Ca2Sr2SiGe (P-4m2, #115), under an applied pressure of 3 GPa by SCAN → theoretical band gap 0.52 eV
NbV2B4 (Immm, #71) by DFT (r2SCAN) (remark: metallic, and in good metals electrons carry most of the heat) → bulk over shear modulus 1.25, longitudinal sound speed 9.84 km/s, transverse sound speed 6.12 km/s, mean sound speed 6.75 km/s, Debye temperature 961 K, minimum lattice thermal conductivity 2.8 W/(m K)
RbCsZn2P2 (P-3m1) by DFT-PBEsol → hole mass (harmonic mean over directions) 0.185 m_e, shear modulus (Hill average) 26.82 GPa, Young's modulus (Hill average) 65.49 GPa, elastic constant C11 105.3 GPa, elastic constant C12 29.95 GPa
ordered TiSi0.75Ge0.25 (P2/m, #10) by DFT (r2SCAN) → energy of formation -0.51 eV per atom
Nb9WO25 (C2) by r2SCAN+U → theoretical band gap 0.00 eV
BaSrMgSbAs (Cmc2_1, #36) by r2SCAN+rVV10 → electron mass (along a) 0.23 m_e, electron mass (along c) 0.82 m_e, electron mass (along b) 0.92 m_e
Ag7Cu (Cmmm, #65) by DFT-PBEsol → energy of formation 0.04 eV per atom
HfZnNi (I4mm, #107) by PET-OMat-S (machine-learned potential) → elastic constant C44 43.14 GPa, Poisson's ratio (Hill average) 0.379, longitudinal speed of sound in a polycrystal 3.996 km/s, transverse speed of sound in a polycrystal 1.765 km/s, elastic Debye temperature 238.6 K
MgZnCd2Te4 (Cm) by DFT-PBEsol → energy of formation -0.49 eV per atom
Ca3Hf2ZrN6 (C2/m) by DFT (r2SCAN) → hole mass (along b) 0.41 m_e, hole mass (along a) 0.42 m_e, hole mass (normal to the ab plane) 0.96 m_e
Mo4O11 (Pnma, #62) by hybrid DFT (HSE06) → volume 15.1 Å³ per atom [measured: volume 15.04 Å³/atom (diffraction)]
bilayer Ga2SeS by r2SCAN+rVV10 (remark: this method failed a lab check: work of separation) → work of separation 0.245 J/m²
MgZnSeS(10-14) surface (R3m, #160), terminated by Zn over SeS, from the bulk band edges by hybrid DFT (HSE06) → surface electron affinity 3.35 eV
Fe2B2O5 (P-1, #2) by r2SCAN+U → electron mass (at 31° from the normal to the bc plane) 1.1 m_e, electron mass (at 23° from the normal to the ab plane) 1.8 m_e, electron mass (at 20° from b) 2.3 m_e
La2Cu3Al (P6_3/mmc, #194) by DFT (r2SCAN) → states at the Fermi level per eV per atom of its element (La 5d) 0.61, states at the Fermi level per eV per atom of its element (La 4f) 0.094, states at the Fermi level per eV per atom of its element (Cu 3d) 0.077, states at the Fermi level per eV per atom of its element (Al 3p) 0.28
Ca2WO5 (C2), at 300 K by DFT (r2SCAN) → lattice thermal conductivity (a) 5.8 W/(m K), lattice thermal conductivity (b) 4.2 W/(m K), lattice thermal conductivity (c) 6.0 W/(m K)
beta-SrCN2 by r2SCAN shifted to the HSE06 gap → onset of direct absorption at 1 per μm 5.48 eV, theoretical onset above band gap 1.09 eV, onset of direct absorption at 10 per μm 6.00 eV, direct absorption at 589 nm 0.00 per μm, efficiency of an ideal solar cell 0.5 μm thick by direct absorption 0.0 %
Mn2Ga2S5 (P-3m1, #164), AFM, alternating (11-20) planes by rev-vdW-DF2 → density of states within about 0.4 eV of the Fermi level 0.235 states/eV per atom, largest spin moment on one atom 4.121 μB, energy relative to the ferromagnetic start -15.40 meV per Mn atom
ThIr2Si2 (P4/nmm, #129) by DFT (r2SCAN) → elastic constant (C11) 319 GPa, elastic constant (C12) 137 GPa, elastic constant (C13) 152 GPa, elastic constant (C33) 318 GPa, elastic constant (C44) 103 GPa, elastic constant (C66) 84.9 GPa
Ag4HgGe2S7 (Cc, #9), Mn_Ag center (site 2 of 4), 1/8 substitution by r2SCAN+rVV10 → substitution energy -0.90 eV
Na2AgAuTe2 (Ama2, #40) by AM05 (remark: doubtful: it includes the strain energy of another functional's geometry) → energy relative to the P-6m2 order 4.657 meV/atom
PdGa on top of diamond (110) by DFT (r2SCAN) → interface energy 4.55 J/m²
Ruddlesden-Popper Sr3Mn2O7, T = 600 K by r2SCAN+U → frequency below which heat is carried in 100 nm grains (50%) 107 cm-1, frequency below which heat is carried in 100 nm grains (90%) 387 cm-1
anapaite (Ca2Fe(PO4)2·4H2O) by r2SCAN+U → shear modulus 33.1 GPa, Young's modulus 86.0 GPa, Poisson ratio 0.30, density 2.83 g/cm³, hydrostatic bulk modulus 70.3 GPa, universal anisotropy index 0.77 [measured: density 2.81 g/cm³ (anapaite)]
Ni9CuGa2 (P4/mmm, #123) by DFT (r2SCAN) → resistivity times mean free path along worst axis 15.3 ×10⁻¹⁶ Ω m², spin polarisation of current 45 %
La8Al (I4/mmm, #139) by DFT (r2SCAN) → elastic constant (C11) 47.3 GPa, elastic constant (C12) 19.1 GPa, elastic constant (C13) 17.5 GPa, elastic constant (C33) 45.0 GPa, elastic constant (C44) 20.8 GPa, elastic constant (C66) 4.3 GPa
Li2SrMnCl6 (R3, #146) by r2SCAN+U → quadrupole coupling size (Mn) 1.67 MHz, highest NQR line (Mn) 0.500 MHz
NaFe4Sb12 skutterudite by DFT (r2SCAN) (remark: metallic, and in good metals electrons carry most of the heat) → bulk over shear modulus 1.39, longitudinal sound speed 4.38 km/s, transverse sound speed 2.65 km/s, mean sound speed 2.93 km/s, Debye temperature 307 K, minimum lattice thermal conductivity 0.67 W/(m K)
Ga2SbAs (I-42d) by AMSET without the carriers' screening of phonons (r2SCAN's bands fitted to HSE06's, with spin-orbit coupling) → mobility of holes at 600 K by AMSET 208 cm²/(V s), Seebeck coefficient with 10¹⁹ holes per cm³ at 600 K by AMSET 334 μV/K, mobility of holes at 600 K by AMSET along the second-best axis 203 cm²/(V s), rate at which polar phonons scatter holes in the pure crystal at 600 K 17.5 per ps, share of polar phonons in the pure crystal's scattering of holes at 600 K 80 %, conductivity with 10¹⁹ holes per cm³ at 600 K by AMSET 201 S/cm
TaSe2 (P-1) by r2SCAN+rVV10 → states at Fermi level with spin-orbit coupling 0.29 per eV per atom
GaVO2 (R-3m, #166) by DFT (r2SCAN) → theoretical band gap 0.00 eV
CaMgAl4 (F-43m, #216) by DFT-PBEsol → density of states within about 0.2 eV of the Fermi level 0.442 states/eV per atom, shear modulus (Hill average) 26.34 GPa, Young's modulus (Hill average) 69.09 GPa, elastic constant C11 102.6 GPa, elastic constant C12 40.39 GPa, elastic constant C44 23.57 GPa